DFT results

CrO5P2RbS2 [C2, #5]; r²SCAN shifted to the HSE06 gap; n(0): 1.75; high-frequency dielectric constant ε∞: 3.05; index of refraction n for 589 nm light: 1.78; long-wavelength birefringence: 0.090; double refraction for 589 nm light: 0.113; reciprocal dispersive power: 28
I2Pb3Se2 [C2/m, #12]; r²SCAN+rVV10 shifted to the HSE06 gap; computed absorption edge offset above Eg: 0.14 eV; direct absorption edge (α = 10 μm⁻¹): 2.51 eV; α at 589 nm (direct transitions only): 2.6 per μm; theoretical maximum power conversion efficiency of a 0.5 μm thick solar cell from direct absorption: 24.2 %
cesium calcium indium selenide (CsCaInSe3) [Cmcm, #63]; r²SCAN+rVV10; average Cs Bader charge: 0.81 e; average Ca Bader charge: 1.50 e; average In Bader charge: 1.03 e; average Se Bader charge: -1.11 e
strontium gallium oxide (SrGa2O4) [P21/c, #14]; HSE06 hybrid DFT; high-frequency dielectric constant ε∞: 3.03; refraction index: 1.74; linear birefringence: 0.037; optical reflectivity at photon energies below Eg: 0.073; optical polarizability: 9.69 Å³ per formula unit
CuAlSe2(110)/BeTe(110) interface; r²SCAN+rVV10 with dielectric-dependent hybrid r²SCAN band edges; hole barrier from CuAlSe2 into BeTe: -0.39 eV
SrMgSi [Pnma]; GW (G0W0@HSE06); computed bandgap: 0.49 eV
beta-La2O6W; r2SCAN meta-GGA; atomic volume: 13.9 Å3/atom; vs measured: La2O6W (Pmn21): volume = 15.04 Å³/atom (298 K, diffraction)
Al2CaF2O8Sr5 [Fmm2, #42], point defect H(i), in the growth limit that most favours this defect; r²SCAN with HSE06 band edges; formation energy at the VBM for charge state +1: -2.00 eV; formation energy at the VBM for charge state -1: 6.17 eV
gold rhodium telluride (AuRhTe4) [P2/m, #10]; r²SCAN+rVV10; shear elastic modulus: 30.3 GPa; Young's modulus of elasticity: 73.0 GPa; Poisson's ratio ν: 0.20; theoretical density: 8.52 g/cm³; bulk modulus B: 36.2 GPa; universal anisotropy factor AU: 1.2
copper iridium sulfide (CuIrS2) [P21/m, #11]; DFT-LDA; computed maximum gap around the Fermi energy: 0.681 eV; computed energy gap between occupied and unoccupied states: 0.681 eV
vanadium tungsten oxide (VWO4) [Cmmm, #65], point defect v(V)^{0}, V-rich conditions; r²SCAN+U; Δμ_tot: -5 μ_B
gallium germanide (GaGe) [P-3m1, #164]; r2SCAN meta-GGA; net transport spin polarization along the majority-spin direction: 0.00 %; ωp,min over all directions: 2.98 eV; ħω_p (largest principal component): 3.66 eV; ρλ product: 31.1 10⁻¹⁶ Ω m²; resistivity × electron MFP, best axis: 30.1 10⁻¹⁶ Ω m²; ρ0λ along the worst transport axis: 31.7 10⁻¹⁶ Ω m²